Simulation summary

We ran r²SCAN with HSE06 band edges on As on Si's site in BaSi7P10 (P1) (site 1a at 0.41 0.3 0.74, in the growth that favours it most) and found that its formation energy (charge +1, Fermi level at VBM) is 0.23 eV and its formation energy (charge 0, Fermi level at VBM) is 1.35 eV.

Measurements on unstrained TiRu (Pm-3m) find a volume of 14.47 Å³/atom (diffraction). When B2 TiRu (-1.5% [111] uniaxial strain) is calculated with OFR2, the mean atomic volume is 14.2 A^3/atom.

When Mg3FeAl9Si5 (P-62m) is calculated with r2SCAN, the electron-phonon coupling strength is 0.44, the relative contribution of the three lowest phonon branches to λ is 17 %, the critical temperature for superconductivity is 0.74 K, the anisotropic superconducting transition temperature is 0.86 K, the Tc^McMillan is 0.89 K and the superconducting transition temperature from the Allen–Dynes formula is 0.90 K.

We ran r²SCAN+rVV10 with HSE06 band edges on a substitutional oxygen impurity at the arsenic site in RbGe3As3 (Pnma, No. 62) (Wyckoff position 4c at (0.12, 0.25, 0.42)) (remark: further charges may be stable) and found that its zero-phonon line (ZPL) for electron capture at q = +1 is 0.65 eV, its lattice reorganization energy λ (e⁻ capture, initial q = +1) is 0.16 eV, its average phonon energy ⟨ħω⟩ for electron trapping at a defect of charge +1 is 17 meV, its lower-bound Huang-Rhys factor for capture of an electron by the defect with charge +1 is 9.8, its classical barrier height Eb for radiationless electron capture at defect charge +1 is 0.37 eV and its photoluminescence peak energy for radiative recombination of a conduction-band electron with the defect in charge state +1 is 0.49 eV.

We ran r²SCAN+U on FeNbF6 (P-1, No. 2) and found that its net magnetization is 0.38 μ_B/atom.

When recoil-free γ-ray resonance absorption by tin-119 in BaCaMg2Sn2 (P-3m1, No. 164) is calculated with r2SCAN, the isomeric shift of Sn referred to CaSnO3 or SnO2 is 1.80 mm/s, the quadrupolar splitting for Sn is -0.07 mm/s, the electric field gradient Vzz at Sn is 0.86 ×10²¹ V/m² and the Sn-site field-gradient asymmetry parameter is 0.00.

When Rb2ReF6 (P-3m1, No. 164) is calculated with r2SCAN, the hole eff. mass (ab plane) is 21 m₀.

We ran r2SCAN on Li2SrGeS4 (I-42m, No. 121) and found that its frequency of the most intense Raman mode is 367 1/cm, its strongest Raman peak area as % of total spectral area is 57, its Raman efficiency (strongest line) is 810 ×10⁻⁹ per cm per sr, its differential Raman cross section per unit volume summed over all lines is 1400 ×10⁻⁹ per cm per sr and its mean ε∞ is 4.54.

When SrSi2O2 (P-3m1, No. 164) is calculated with r2SCAN, the ρ is 3.42 g/cc, the decomposition energy (negative if stable) is 196 meV/atom, the cohesive energy Ec is 5.47 eV/atom and the DOS at the Fermi level is 0.03 per eV per atom.

We ran r2SCAN on MgZrPd2Ag2In2 (P-4m2, No. 115) and found that its unscreened Drude plasma energy is 4.18 eV, its smallest eigenvalue of the unscreened plasma frequency tensor is 3.70 eV, its position of the lowest plasmon resonance is 11.87 eV, its plasmonic quality factor −ε1/ε2 at 633 nm is 0.21, its solar absorptance of an opaque sample is 43 % and its daylight transmittance of a 10 nm film is 33 %.

We ran r2SCAN on Zr2TaNbGe2 (Immm, No. 71) and found that its zirconium 4d density of states at the Fermi energy per eV per zirconium atom is 0.52, its tantalum 5d density of states at the Fermi energy per eV per tantalum atom is 0.55, its niobium 4d density of states at the Fermi energy per eV per niobium atom is 0.49, its germanium 4s density of states at the Fermi energy per eV per germanium atom is 0.005 and its germanium 4p density of states at the Fermi energy per eV per germanium atom is 0.11.

When Li on Hg's site in HgCdTeSe (R3m) (in the growth that favours it most) is calculated with r²SCAN+rVV10 with HSE06 band edges, the formation energy ΔEf with the Fermi level at the center of the bandgap is 0.31 eV.

When VW2 (C2/m, No. 12) is calculated with r2SCAN, the lowest Γ-point phonon frequency excluding acoustic modes (imaginary reported as negative) is 151.7 1/cm.

When Bi2RhS4 (C2/m, No. 12) is calculated with r2SCAN, the hydrostatic bulk modulus is 33.2 GPa.

We ran optB86b-vdW on Zn2CdSe3 (Cmc21, No. 36) (remark: doubtful: it includes the strain energy of another functional's geometry) and found that its CdSe–ZnSe mixing energy (P63mc endmembers as reference) is 1.316 meV/atom.

We ran r2SCAN on CoN (F-43m) and found that its average DOS within approximately ±0.2 eV of the Fermi level is 0.720 states/eV per atom and its mean carrier speed at the Fermi energy is 5.006 10⁵ m/s.

When AlAs(110) (F-43m) with an OsSb2(110) (Pnnm) overlayer is calculated with r²SCAN+rVV10 with HSE06 band edges, the valence band offset (OsSb2 relative to AlAs) is 0.18 eV and the conduction band offset (OsSb2 relative to AlAs) is -0.92 eV.

As measured, MgSe (Fm-3m) has a bulk modulus of 62.8 GPa (powder, energy-dispersive X-ray diffraction under pressure). When B4 MgSe is calculated with r²SCAN+rVV10, the B0 is 51 GPa.

When CsInCl3 (I4/m) is measured, the optical gap is 2.9 eV (charge-ordered distorted double perovskite, 300 K, optical absorbance in diamond anvil cell). We ran HSE06 on CsInCl3 (I4/m, No. 87) and found that its theoretical E_gap is 2.99 eV.

When La2Pt4Sn3Ge (P-4m2, No. 115) is calculated with r2SCAN, the electric field gradient Vzz at La is 1.76 ×10²¹ V/m², the La-site field-gradient asymmetry parameter is 0.62, the absolute value of the nuclear quadrupole coupling constant of lanthanum is 8.78 MHz, the highest-frequency La NQR line is 1.80 MHz, the electric field gradient Vzz at Ge is -6.12 ×10²¹ V/m² and the Ge-site field-gradient asymmetry parameter is 0.00.

We ran r2SCAN on a (1 1 0) slab of beta-SiB3 (B-terminated, with 2 B beneath, from the bulk band edges) and found that its conduction band minimum below the vacuum level is 3.35 eV.

When Rb2KWCl8 (P-1, No. 2) is calculated with r²SCAN+U+rVV10, the formation enthalpy is -1.57 eV/atom.

When CdCN2 (I-42d, No. 122) is calculated with revM11, the theoretical E_gap is 8.78 eV.

When NbV2Mo (P4/mmm, No. 123) is calculated with r2SCAN, the average net Bader charge per Nb atom is -0.09 e, the average net Bader charge per V atom is 0.41 e and the average net Bader charge per Mo atom is -0.74 e.

We ran r²SCAN+rVV10 on P4/mmm TiAl(001) on Pnnm RuAs2(101) and found that its smallest cross-interface atomic separation is 2.50 Å and its interface dipole is 0.195 eV.

When antifluorite Li2S is calculated with HSE06, the electronic dielectric constant is 3.64, the real part of the refractive index is 1.91, the optical birefringence is 0.000, the normal-incidence reflectance below the band gap is 0.098 and the electronic part of the polarisability (αel) is 5.15 Å³ per formula unit.

When Co2InSnO6 (R3, No. 146) is calculated with r²SCAN+U, the vibrational Helmholtz energy A_vib at 50 K is 69 meV/atom, the vibrational Helmholtz energy A_vib at 100 K is 68 meV/atom, the vibrational Helmholtz energy A_vib at 200 K is 60 meV/atom, the vibrational Helmholtz energy A_vib at 298 K is 45 meV/atom, the vibrational Helmholtz energy A_vib at 600 K is -35 meV/atom and the vibrational Helmholtz energy A_vib at 1000 K is -197 meV/atom.

When a substitutional tellurium impurity at the arsenic site (site 2 of 2) in B3N2As (P3m1, No. 156) (on 1 of 8 sublattice sites) is calculated with r2SCAN, the mean dopant-site bond length (CN = 4) is 2.921 Å and the change in cell volume per atom is 15.07 %.

We ran r²SCAN+U+rVV10 on Tl3CaMn2Cl9 (P-3m1) and found that its minimum manganese–chlorine bond distance d_min is 2.47 Å, its minimum calcium–chlorine bond distance d_min is 2.65 Å and its minimum thallium–chlorine bond distance d_min is 3.46 Å.

When NiP2Se6 (C2, No. 5) is calculated with r²SCAN + spin-orbit coupling (remark: The undoped crystal's own electrons and holes change the coefficient by 10 μV/K or more up to 10¹⁸ per cm³ at 300 K, up to 10²⁰ at 600 K and up to 10²¹ at 900 K, and the second set's often at heavier doping and lower temperature too. Those values, of which some even have their sign reversed, hang on the gap, and on giving electrons and holes the same relaxation time. r2SCAN usually makes a gap too narrow. HSE06 gives these bands a gap of 0.56 eV), the carrier concentration n = p in the undoped material at 300 K is 8.3e+17 cm^-3, the carrier concentration n = p in the undoped material at 600 K is 2.7e+19 cm^-3 and the carrier concentration n = p in the undoped material at 900 K is 1.3e+20 cm^-3.

When Ca5MgIn6 (Immm) is calculated with r2SCAN, the ε′(633 nm) is -11 and the imaginary part of the relative permittivity at 633 nm is 12.

When Ti5Sb3 (Pnma, No. 62) is calculated with r2SCAN, the free-carrier plasma frequency is 1.00 eV, the RMS Fermi velocity is 1.02 ×10⁵ m/s, the ρ0λ product is 54.7 ×10⁻¹⁶ Ω m², the minimum unscreened plasma frequency is 0.98 eV, the maximum plasma frequency is 1.04 eV and the product of bulk resistivity and mean free path (ρ0λ) along the optimal axis is 50.1 ×10⁻¹⁶ Ω m².